Calculated properties

## NbVN2 (Imm2), +2.4% uniaxial strain along [001], other dimensions held
PBEsol+DMFT results
Sommerfeld coefficient γ: 0.808 mJ/(mol K²)

## tetragonal HfTiAu2 (P4mm, no. 99)
DFT (r2SCAN) results
E_hull: 14 meV/atom
cohesive energy of the solid: 4.99 eV atom⁻¹
N(EF): 0.51 per eV per atom
unrenormalized Sommerfeld coefficient γ0: 4.80 mJ/(mol K²)
crystal density: 14.23 g cm⁻³
formation energy with SOC: -0.547 eV atom⁻¹

## cubic La4AgIn12 (Im-3m, no. 229)
DFT (r2SCAN) results
E_hull: 1 meV/atom
cohesive energy of the solid: 3.35 eV atom⁻¹
N(EF): 0.44 per eV per atom
unrenormalized Sommerfeld coefficient γ0: 17.7 mJ/(mol K²)
crystal density: 7.54 g cm⁻³

## tetragonal tantalum phosphide (TaP) (I4_1md, no. 109)
r2SCAN, harmonic results
vib. entropy (298 K, r2SCAN): 48.8 J/(mol K)
ω_max(Γ) (r2SCAN, no LO-TO splitting): 412 1/cm
phonon ω_min (r2SCAN, negative if imaginary, else 0): 0 1/cm
frequency of the lowest-lying optic mode at the Brillouin-zone centre (r²SCAN, imaginary taken as negative): 143 1/cm
first moment of the normalized r2SCAN phonon density of states: 258 1/cm
zero-point energy (r2SCAN): 47.9 meV/atom
experimental value: highest zone-centre phonon 410.9 cm⁻¹ (non-centrosymmetric body-centred tetragonal (NbAs type), single crystal, 300 K, polarized micro-Raman)

## orthorhombic LaNiGe3 (Cmmm, no. 65)
r2SCAN, harmonic results
ω_upper/ω_lower of the lowest phonon gap (r2SCAN, 1 if none): 1.05
zero-point energy (r2SCAN): 28.4 meV/atom
vib. entropy (298 K, r2SCAN): 177.5 J/(mol K)

## tetragonal In7Bi (I4/mmm, no. 139)
DFT (r2SCAN) results
cohesive energy of the solid: 2.36 eV atom⁻¹
N(EF): 0.42 per eV per atom
unrenormalized Sommerfeld coefficient γ0: 7.92 mJ/(mol K²)
crystal density: 7.69 g cm⁻³
formation energy with SOC: 0.027 eV atom⁻¹

## orthorhombic SrAg2Al5 (Immm, no. 71)
DFT (r2SCAN) results
E_hull: 18 meV/atom
cohesive energy of the solid: 3.40 eV atom⁻¹
N(EF): 0.26 per eV per atom
unrenormalized Sommerfeld coefficient γ0: 4.80 mJ/(mol K²)
crystal density: 4.59 g cm⁻³

## amorphous Ta64Nb27Si9 oxide
r2SCAN+rVV10 results
remark: a learned potential made the glass
vibrational entropy at 300 K: 2.35 k_B per atom
ZPE: 74.5 meV/atom

## tetragonal Sc5TiCu4 (P4/mmm, no. 123)
DFT (r2SCAN) results
E_hull: 37 meV/atom
cohesive energy of the solid: 4.23 eV atom⁻¹
N(EF): 0.73 per eV per atom
unrenormalized Sommerfeld coefficient γ0: 17.3 mJ/(mol K²)
crystal density: 4.91 g cm⁻³

## cubic titanium trialuminide (TiAl3), -0.75% biaxial strain in the (001) plane
PBEsol+DMFT results
Sommerfeld coefficient γ: 5.804 mJ/(mol K²)

## orthorhombic Ba4MnTiO8 (Cmmm, no. 65)
harmonic phonons in HSE06 (as a correction to r2SCAN's, with PBEsol+U's Born charges) results
vibrational entropy at 298 K (HSE06): 336 J/(mol K)
HSE06 harmonic constant-volume heat capacity CV at 298 K: 291 J/(mol K)
first phononic band gap edge ratio ω_top/ω_bottom from HSE06 (1 when there is no gap): 1.03
ω_max(Γ) (HSE06, no LO-TO splitting): 714 1/cm
wavenumber of the largest imaginary mode at the HSE06 level (written as negative, 0 if absent): 0 1/cm
lowest ω_opt(Γ) from HSE06 (< 0 if imaginary): 32 1/cm

## L12 Zr3Al
DFT (r2SCAN) results
heat capacity Cv at 50 K: 25.2 J/(mol K)
heat capacity Cv at 100 K: 62.4 J/(mol K)
heat capacity Cv at 200 K: 87.2 J/(mol K)
heat capacity Cv at 298 K: 94.0 J/(mol K)
heat capacity Cv at 600 K: 98.4 J/(mol K)
heat capacity Cv at 1000 K: 99.2 J/(mol K)